{"compound": "cubic NbC", "system": "pressure: 2 GPa", "method": "PET-OMAD-S (machine-learned potential)", "mean linear thermal expansivity at 300 K [10⁻⁶/K]": 9.330, "Grüneisen parameter at 300 K": 2.680, "C_p(300 K) [J/(mol K)]": 38.48, "entropy at 298.15 K [J/(mol K)]": 40.60, "expt.": "NbC (B1 (NaCl), Fm-3m) at ambient pressure: linear thermal expansion coefficient = 6.6 10⁻⁶/K (MC_x); NbC (Fm-3m) at ambient pressure: heat capacity = 36.8 J/(mol K) (298 K), standard entropy = 37.26 J/(mol K) (298 K)"}
{"compound": "rock-salt RbF", "space_group": "Fm-3m", "method": "PBEsol", "mean linear thermal expansivity at 300 K [10⁻⁶/K]": 34.85, "Grüneisen parameter at 300 K": 1.669, "C_p(300 K) [J/(mol K)]": 50.64, "entropy at 298.15 K [J/(mol K)]": 80.98, "expt.": "linear thermal expansion coefficient = 27.5 10⁻⁶/K (295 K), Grüneisen parameter = 1.427 (rock salt, 300 K, pulse ultrasonic), heat capacity = 12.6 cal/(mol K) (298 K), standard entropy = 18 cal/(mol K) (298 K)"}